Crystal  Space group  Theory  Result  measured
HgZn$_2$O$_3$  Fdd2  r²SCAN  ⟨ω$_{ph}$⟩ 275 cm⁻¹; Debye temperature θ$_D$ from the average phonon frequency 527 K; maximum phonon gap width Δω$_{max}$ 45 cm⁻¹; energy of zero-point lattice vibrations 51.1 meV/atom; constant-volume specific heat capacity at 298 K 0.329 J/(g K)  -
Ta4AlC3  P63/mmc  AM05  bulk elastic modulus 252 GPa  bulk modulus = 261 GPa (powder, anvil cell compression)